DFT results

P4/mmm TiAl(110) on Fd-3m ZnGa2O4(100) | r²SCAN+rVV10 | shortest distance across: 1.79 Å | interface dipole: -1.11 eV
W3Mo (P2/m), (001) surface, ending in W over W and W | r2SCAN | work function: 4.3 eV
TiSn2S2Se4 (C2/m) | rVV10 | bulk modulus: 36 GPa
SrYGaTe4 (P-1) | r2SCAN | volume: 37 Å³ per atom
TiAg (Pmma) | PBEsol | volume: 16 Å³ per atom; vs observed: TiAg (P4/mmm): volume 17.17 Å³/atom (diffraction)
rock-salt MgSe (Fm-3m) | r2SCAN | density: 4.20 g/cm³ | energy above competing phases: 14 meV/atom | cohesive energy: 3.58 eV/atom; vs observed: density 4.2 g/cm³ (rock salt); MgSe (phase not stated): cohesive energy 662 kJ/mol (heats of formation)
Ca2Co2Rh2IrB4 (Fmmm) | r2SCAN | states at the Fermi level per eV per atom of its element (Ca 3d): 0.18 | states at the Fermi level per eV per atom of its element (Co 3d): 0.76 | states at the Fermi level per eV per atom of its element (Rh 4d): 0.27 | states at the Fermi level per eV per atom of its element (Ir 5d): 0.22 | states at the Fermi level per eV per atom of its element (B 2p): 0.35
Ni5Rh6Pt (Cmmm) | r2SCAN | electrons per atom (filled shells, Ni 3d): 8.7 | band centre from the Fermi level (filled shells, Ni 3d): -2.30 eV | electrons per atom (filled shells, Rh 4d): 8.3 | band centre from the Fermi level (filled shells, Rh 4d): -2.96 eV | electrons per atom (filled shells, Pt 5d): 8.9 | band centre from the Fermi level (filled shells, Pt 5d): -3.94 eV
C8H8N6O3 (P-1) | r²SCAN+rVV10 | energy above hull: 353 meV/atom | cohesive energy: 4.82 eV/atom | density: 1.71 g/cm³
interface between crystalline WN and amorphous HfO2, interfacial oxygen 7 nm⁻² | r2SCAN (remark: a learned potential made the glass; this method failed its lab check) | effective work function: 5.058 eV
silicon disulfide (P3_221) | TASK | theoretical smallest direct gap: 3.682 eV
tin disulfide (Imma) | r²SCAN+rVV10 | theoretical band gap: 0.0 eV; vs observed: SnS2 (P-3m1): band gap 2.1 eV (n-type)
InB3P2As2 (P3m1) | LDA | theoretical band gap: 0.0 eV
Cu2HfSeS2 (C2/m) | r2SCAN | nearest neighbours (Cu–S): 2.28 Å | nearest neighbours (Cu–Se): 2.38 Å | nearest neighbours (Hf–S): 2.42 Å
Ni2Sc2O5 (P-1) | r²SCAN+U | density: 4.93 g/cm³ | energy above competing phases: 64 meV/atom
Hg2BeTe3 (Cmc2_1), Co replacing Hg (Co_Hg) | r²SCAN+rVV10 with HSE06 band edges | emission width at 300 K (hole capture at charge -1): 0.22 eV